Simulation summary

[r2SCAN] Hf2Nb4C3As3 (C2/c): E_hull = 1 meV/atom, cohesive energy = 6.72 eV per atom, DOS(E_F) = 0.25 per eV per atom, band value of the electronic specific heat coefficient = 7.0 mJ/(mol K²), crystal density = 9.26 g/cm3, formation energy E_f calculated with spin–orbit coupling (SOC) = -0.891 eV per atom
[r2SCAN] Pt8Al21 in which tin replaces 21 of 42 aluminum atoms (remark: it fails the test of stability): volumetric change from elements to compound = -0.02 %, ΔH_f = -0.5332 eV/atom, signed distance to the convex hull of competing phases (negative if stable) = 0.1757 eV/atom
[r2SCAN] MgPdZnGa2 (P21/m, monoclinic): E_hull = 41 meV/atom, cohesive energy = 2.94 eV per atom, DOS(E_F) = 0.22 per eV per atom, band value of the electronic specific heat coefficient = 2.65 mJ/(mol K²), crystal density = 6.62 g/cm3
[PET-OMAD-S (machine-learned potential)] KCuTe (P63/mmc): 298.15 K entropy = 131.01 J/(mol K)
[r2SCAN] Yb2Zn3Ge3 (C2/m, monoclinic): E_hull = 0.0 meV/atom, cohesive energy = 3.05 eV per atom, DOS(E_F) = 0.55 per eV per atom, band value of the electronic specific heat coefficient = 10.32 mJ/(mol K²), crystal density = 8.23 g/cm3, formation energy E_f calculated with spin–orbit coupling (SOC) = -0.542 eV per atom
[PBEsol+DMFT] CoRuAl (I4mm, tetragonal): Sommerfeld constant = 21.333 mJ/(mol K²)
[r2SCAN] HfZrZn3 (Cmcm, orthorhombic): E_hull = 29 meV/atom, cohesive energy = 3.59 eV per atom, DOS(E_F) = 0.70 per eV per atom, band value of the electronic specific heat coefficient = 8.25 mJ/(mol K²), crystal density = 8.85 g/cm3, formation energy E_f calculated with spin–orbit coupling (SOC) = -0.295 eV per atom
[PBEsol+DMFT] NbAl2 (P6422, hexagonal): Sommerfeld constant = 5.280 mJ/(mol K²)
[r2SCAN] La4RuPd2 (C2/m, monoclinic): E_hull = 31 meV/atom, cohesive energy = 4.91 eV per atom, DOS(E_F) = 0.65 per eV per atom, band value of the electronic specific heat coefficient = 10.71 mJ/(mol K²), crystal density = 7.31 g/cm3
[PBEsol+DMFT] 1T-niobium(IV) selenide (NbSe2): Sommerfeld constant = 4.725 mJ/(mol K²) [experiment: NbSe2 (P63/mmc): Sommerfeld coefficient 19.08 mJ/(mol K²) (from 0.6 to 10 K, by relaxation calorimetry, on a single crystal)]
[r2SCAN] La2MgN2 (I4/mmm, tetragonal): E_hull = 66 meV/atom, cohesive energy = 4.99 eV per atom, DOS(E_F) = 0.34 per eV per atom, band value of the electronic specific heat coefficient = 4.00 mJ/(mol K²), crystal density = 5.62 g/cm3
[r2SCAN] Ba2AlTaO6 (barium aluminum tantalate) (R-3m, rhombohedral): vib. entropy (50 K) = 18 J/(mol K), vib. entropy (100 K) = 61 J/(mol K), vib. entropy (200 K) = 146 J/(mol K), vib. entropy (298 K) = 217 J/(mol K), vib. entropy (600 K) = 368 J/(mol K), vib. entropy (1000 K) = 490 J/(mol K)